Calculated properties

CoNiV4Se8 (P-1) was studied in DFT (PBEsol), where its theoretical bandgap energy equals 0.00 eV. Within r2SCAN+U, CsMnGa2(PO4)3·2H2O (C2/c) is found to have an energy separation between the spin-up and spin-down valence band maxima of 1.41 eV and an opposite-spin CBM relative to the overall CBM of 0.10 eV. AgScGeO4 (I-4) was studied in DFT (PBEsol), where its me* equals 0.55 m_0. Within r2SCAN meta-GGA, GaAlAsSb (R3m) (under +3% shear between [11-20] and [0001]) is found to have a strain-induced change in total energy of 2.455 meV/atom and a stress in shear of 1.008 GPa. AuAlF6 (R-3) (same cell size and shape as CuAlF6) was studied in DFT (PBEsol) (remark: doubtful: a missing or small moment may come from starting with too little spin, or none), where its density of electronic states g(E) within roughly 0.2 eV on either side of the Fermi level equals 1.334 states/eV per atom. Within vdW-DF3-opt2, Th2PI2 (P-3m1) is found to have a mass density of 7.73 g cm⁻³, a formation energy with respect to competing phases of -78 meV/atom and a Fermi-level density of states of 0.45 per eV per atom. Zr3Fe2Ir (P4/mmm) was studied in r2SCAN meta-GGA, where its Js equals 0.14 T and its Fermi-level spin polarization equals 5 %. Within r2SCAN meta-GGA, NaCr2AmO8 (I-4m2) is found to have a stiffness coefficient c11 of 142 GPa, a stiffness coefficient c12 of 19.9 GPa, a stiffness coefficient c13 of 42.6 GPa, a stiffness coefficient c33 of 199 GPa, a stiffness coefficient c44 of 28.6 GPa and a stiffness coefficient c66 of 7.2 GPa. An Er-on-Zn antisite (Er_Zn) in CsErZnSe3 (Cmcm) (in the growth regime where the defect forms most readily) was studied in r2SCAN+rVV10 with HSE06 band edges (remark: further charges may be stable), where its E_form (EF at midgap) equals 1.49 eV. Within LAK, SrPbO3 (R-3c) is found to have a heat of formation of -1.99 eV atom⁻¹. Measurements on SrPbO3 (Pnma) find a formation enthalpy of -949.4 kJ/mol (powder, 298.15 K, isoperibol solution calorimetry in 6M HCl). LiScSnPbO6 (R3) was studied in SevenNet-l3i5 (machine-learned potential), where its bulk modulus B0 equals 112 GPa. AgAl4 (R-3m) was studied in r2SCAN+SOC, where its volume per atom equals 16.2 Å³ per atom. Within DFT (PBEsol), B19 TiAu (biaxially strained by +1.5% in the (001) plane) is found to have a lowest ω_opt(Γ) (< 0 if imaginary) of 71.47 cm^-1. Ba8Bi5As (I-4) was studied in r2SCAN+rVV10, where its stiffness coefficient c16 equals -2.4 GPa. Ba2HfPdO6 (Fm-3m) was studied in TPSSh, where its theoretical bandgap energy equals 2.25 eV. Within r2SCAN meta-GGA, BaCa2Al (P4/mmm) (on the lattice of BaCa2Mg) is found to have a mean magnitude of the group velocity on the Fermi surface of 3.441 10⁵ m/s, a free-carrier plasma energy averaged over all directions of 3.670 eV, an unscreened plasma energy in the basal plane of 3.744 eV, an ωp ∥ c of 3.517 eV, a direction-averaged resistivity scaling figure of merit (ρ0λ) of 16.98 10⁻¹⁶ Ω m² and an in-plane ρλ product of 17.27 10⁻¹⁶ Ω m². AgAlTe2 (I-42d) was studied in an independent-particle absorption spectrum (r2SCAN, shifted to HSE06's gap), where its maximum theoretical power conversion efficiency (PCE) of a solar absorber layer 50 nm thick equals 6.8 % and its theoretical optical absorption edge minus bandgap equals 0.17 eV. Ge (110) contacted by Ni2Ga3 was studied in r2SCAN meta-GGA, where its interfacial energy σ equals 1.13 J/m2. Within r2SCAN meta-GGA, MoMnFeAl (P4mm) (biaxially strained by +1.2% in the (100) plane) is found to have a unit cell dimension c of 5.846 Å, a mass density of 7.685 g cm⁻³, an avg. NN distance rNN of 2.515 Å, a min. Al–1NN distance of 2.542 Å, a maximum distance from Al to its first-shell neighbors of 2.969 Å and a perpendicular strain ε⊥ along the (100) normal of -0.790 %. Within r2SCAN meta-GGA, Tl2InPaF8 (I-4m2) is found to have a hull distance of 47 meV/atom, an atomization energy per atom of 4.67 eV atom⁻¹, a mass density of 6.53 g cm⁻³ and a ΔEf with SOC of -2.979 eV atom⁻¹. The O vacancy (V_O) in Y2ZnO4 (C2/m) (4i site at (0.08, 0, 0.65)) was studied in HSE06 hybrid DFT (remark: further charges may be stable), where its charge-state transition level (1+/2+) referenced to the VBM equals 3.67 eV, its charge-state transition level (1+/2+) under the CBM equals 0.96 eV, its charge-state transition level (0/1+) referenced to the VBM equals 4.25 eV and its donor ionization energy (0/1+) equals 0.38 eV. Within HSE06 hybrid DFT, the (010) face of CdHg2Se3 (Cc) (19.5 Å thick film) is found to have an E_vac − E_VBM of 5.79 eV. RuSeS (P2_13) was studied in r2SCAN meta-GGA, where its ratio of bulk modulus to shear modulus equals 1.42, its speed of sound (longitudinal) equals 6.64 km s⁻¹, its transverse sound velocity equals 4.00 km s⁻¹, its average sound velocity equals 4.43 km s⁻¹, its characteristic Debye temperature Θ equals 520 K and its κ_min equals 1.3 W/(m K). Li6Sr3Ta2O11 (Pmma) was studied in r2SCAN meta-GGA, where its ν of the strongest IR band equals 309 cm^-1, its intensity of the strongest IR band equals 1443 km/mol, its total infrared intensity equals 15322 km/mol and its highest infrared-active longitudinal optical mode frequency equals 825 cm^-1.